{"formula": "Fe₃N₂", "sg": "Pbcm", "xc": "DFT (r2SCAN)", "volume [Å³ per atom]": 11}
{"formula": "ScNi₂Zn", "sg": "I4/mmm", "xc": "DFT (r2SCAN)", "volume [Å³ per atom]": 13}
{"formula": "Ba₂ZnSbS₅", "sg": "Cmc2₁", "xc": "r2SCAN+rVV10", "volume [Å³ per atom]": 25}
{"formula": "LaCu₃FeTc₃O₁₂", "sg": "R3̄", "xc": "r2SCAN+U", "volume [Å³ per atom]": 11}
{"formula": "vanadium diphosphide (VP₂)", "sg": "C2/m", "case": "+1.6% uniaxial strain parallel to [001]", "xc": "DFT-PBEsol", "volume [Å³ per atom]": 13}
{"formula": "KSrMoF6", "sg": "P-31c", "xc": "r2SCAN+U", "volume [Å³ per atom]": 18}
{"formula": "ordered Ba₀.₇₅Sr₀.₂₅Zn", "sg": "P4/mmm", "xc": "DFT (r2SCAN)", "volume [Å³ per atom]": 33}
{"formula": "YSi₂TaO₈", "sg": "I4̄m2", "xc": "MACE-MPA-0 (machine-learned potential)", "volume [Å³ per atom]": 11}
{"formula": "DyNiAl", "sg": "P6̄2m", "xc": "DFT (r2SCAN)", "volume [Å³ per atom]": 18}
{"formula": "YIrSe₃", "sg": "Pnma", "xc": "HSE06+D3", "volume [Å³ per atom]": 20}
{"formula": "diaspore (aluminium oxide hydroxide)", "sg": "Pnma", "case": "single point on the r2SCAN geometry", "experimental value": "volume 7.37 Å³/atom (diffraction)", "xc": "AFQMC", "remark": "in a supercell of 32 atoms, carried to the infinite crystal by the RPA", "volume [Å³ per atom]": 7}
{"formula": "Pt3PdTe8", "sg": "R-3m", "xc": "rev-vdW-DF2", "volume [Å³ per atom]": 27}
{"formula": "BeCu₂GeTe₄", "sg": "I4̄2m", "xc": "vdW-DF2", "volume [Å³ per atom]": 29}
{"formula": "Y₂Fe₂In", "sg": "Cmmm", "xc": "SevenNet-l3i5 (machine-learned potential)", "volume [Å³ per atom]": 21}
{"formula": "ScZrP", "sg": "P6̄2m", "xc": "DFT (r2SCAN)", "volume [Å³ per atom]": 18}
{"formula": "TiVGe", "sg": "Ima2", "xc": "DFT (r2SCAN)", "volume [Å³ per atom]": 15}
{"formula": "Cs₂CeI₆", "sg": "P3̄m1", "xc": "DFT-PBEsol", "volume [Å³ per atom]": 45}
{"formula": "ordered InBr₀.₅Cl₀.₅", "sg": "Pm", "xc": "hybrid DFT (HSE06)", "volume [Å³ per atom]": 33}
{"formula": "MgNi₄Ga₃", "sg": "R3̄m", "xc": "PET-OMat-S (machine-learned potential)", "volume [Å³ per atom]": 13}
{"formula": "ruthenium monoaluminide (RuAl)", "sg": "P2/m", "experimental value": "RuAl (Pm-3m): volume 13.39 Å³/atom (diffraction)", "xc": "rev-vdW-DF2", "volume [Å³ per atom]": 14}
{"formula": "trichromium dicarbide (Cr₃C₂)", "sg": "Pnma", "experimental value": "volume 8.98 Å³/atom (diffraction)", "xc": "optB88-vdW", "volume [Å³ per atom]": 9}
{"formula": "Mg2RhCoSb2", "sg": "Ibam", "xc": "DFT (r2SCAN)", "volume [Å³ per atom]": 19}
{"formula": "Mg₃CdSc₈Se₁₆", "sg": "P4̄m2", "xc": "r2SCAN+rVV10", "volume [Å³ per atom]": 25}
{"formula": "TiTa₂Si", "sg": "Cmcm", "xc": "DFT (r2SCAN)", "volume [Å³ per atom]": 17}